DFT results

- C8H13ClN4O3 in #5: r2SCAN+rVV10 shifted to the HSE06 gap long-wavelength refractive index 1.66, ε_inf 2.76, RI at 589 nm 1.68, static electronic birefringence 0.200, birefringence Δn at 589 nm 0.213, Abbe number 47
- lanthanum aluminum boride LaAl2B28 in #1: r2SCAN energy above the hull (EAH) 15 meV/atom, cohesion energy 6.10 eV atom⁻¹, density ρ 3.25 g/cm³
- CuTe2Se2 in #15: r2SCAN+rVV10 mean Bader charge on copper atoms 0.33 e, mean Bader charge on tellurium atoms 0.29 e, mean Bader charge on selenium atoms -0.45 e
- barium samarium molybdenum oxide Ba2SmMoO6 in #2: r2SCAN+U density-of-states mass of conduction electrons 1.9 mₑ, effective conduction band density of states (300 K) 6.4e+19 per cm³, CB1–CB2 separation within the CBM spin channel 0.19 eV, hole effective mass 5.0 mₑ, hole density-of-states effective mass 8.6 mₑ, valence band effective density of states Nv at 300 K 6.3e+20 per cm³
- sodium magnesium oxide Na2Mg2O3 in #14, (10-2) face: r2SCAN surface energy per unit area 0.80 J m⁻²
- NpH2Br in #166: r2SCAN+rVV10 shifted to the HSE06 gap calculated absorption onset relative to the band gap 0.07 eV, absorption threshold for vertical transitions at α = 10 μm⁻¹ 2.79 eV, direct optical absorption coefficient α at λ = 589 nm 0.00 per μm, ideal solar conversion efficiency of a 0.5 micron thick PV cell without phonon-assisted absorption 7.7 %
- tin tungsten oxide Sn5W8O22 in #176: r2SCAN+U splitting of the top two valence bands 0.08 eV
- monoclinic HfO2, tin substitutional on hafnium next to a zirconium substitutional on hafnium: HSE06 E_bind ((Sn_Hf-Zr_Hf)⁰ formed from Sn_Hf⁰ + Zr_Hf⁰, > 0 is attractive) 0.00 eV, E_bind ((Sn_Hf-Zr_Hf)²⁻ formed from Sn_Hf²⁻ + Zr_Hf⁰, > 0 is attractive) 0.06 eV
- intermetallic BaYZn4 in #191: r2SCAN ⟨V_Bader⟩(Ba) 31.3 Å³, ⟨V_Bader⟩(Y) 16.1 Å³, ⟨V_Bader⟩(Zn) 24.0 Å³
- Er3CuSiS7 in P63, (11-20) surface, ending in Er (out of ErS) over Er, S (out of ErS) and 2 S: r2SCAN (remark: 4f levels left out) height of occupied surface states above the valence-band maximum (VBM) 0.13 eV, offset of the empty surface band minimum below the bulk CBM 0.59 eV, mean of the two principal surface stresses (tension positive) 0.1 N/m
- ScHfAl2 in Cmmm: r2SCAN unsigned on-site spin magnetic moment (Sc, w/ SOC) 0.30 μ_B
- AlPoCl in Pnnm: r2SCAN+rVV10 hole density-of-states effective mass 0.77 mₑ, valence band effective density of states Nv at 300 K 1.7e+19 per cm³, splitting of the top two valence bands 0.00 eV
- AlTeS in #14, applied [010]–[001] shear of +3%: PBEsol E(ε) − E(0) 5.916 meV/atom, shear component of the stress tensor 2.555 GPa
- intermetallic HfTaW14 in #65: r2SCAN DOS at the Fermi level 0.35 per eV per atom
- iridium silicide IrSi64 in #215: r2SCAN saturation magnetisation μ_0M_s 0.008 T, spin polarisation at the Fermi level -73 %
- ordered CaAs0.5P0.5 in #160: r2SCAN+rVV10 effective mass of holes in the a–b plane 0.61 mₑ, c-axis hole mass mh,c 0.54 mₑ
- SrK2SiO4 in #121: r2SCAN mean atomic volume 16.8 Å^3/atom
- TiIrZn2 in F-43m, (110) surface, 12.9 Å film: HISS+SOC calculated energy band gap 0.00 eV
- zinc lead telluride ZnPb3Te4 in #215: HSE06 conduction-band effective mass 0.23 mₑ
- niobium arsenide NbAs in #109, -2% equibiaxial strain in (110): vdW-DF3-opt2 mean atomic volume 16.9 Å^3/atom [measured: unstrained NbAs (I41md): volume 17.39 Å³/atom (diffraction)]
- lanthanum nickel bismuth antimonide La4Ni4Bi3Sb5 in #115: r2SCAN+rVV10 number of 5d electrons per lanthanum atom in filled states 2.3, number of 4f electrons per lanthanum atom in filled states 0.2, barycentre of the filled part of the La 4f band referenced to the Fermi energy -1.64 eV, number of 3d electrons per nickel atom in filled states 9.0, barycentre of the filled part of the Ni 3d band referenced to the Fermi energy -1.66 eV, number of 6s electrons per bismuth atom in filled states 1.7
- intermetallic Mo4IrRhCo2 in #129, superlattice with 2/2 periodicity: PET-OMat-S (machine-learned potential) heat of formation -0.10 eV atom⁻¹
- LaScGa2Al2 in P-3m1: r2SCAN magnitude of the Sc quadrupole coupling constant 8.31 MHz, position of the highest-frequency peak in the scandium NQR spectrum 1.78 MHz, zz component of the Ga electric-field-gradient tensor in its principal axis system 4.35 ×10²¹ V/m², asymmetry parameter of the electric field gradient at Ga 0.00, magnitude of the Ga quadrupole coupling constant 18.0 MHz, position of the highest-frequency peak in the gallium NQR spectrum 9.00 MHz
- yttrium molybdenum oxide Y5Mo2O12 in #11: r2SCAN+U heat of formation -3.35 eV atom⁻¹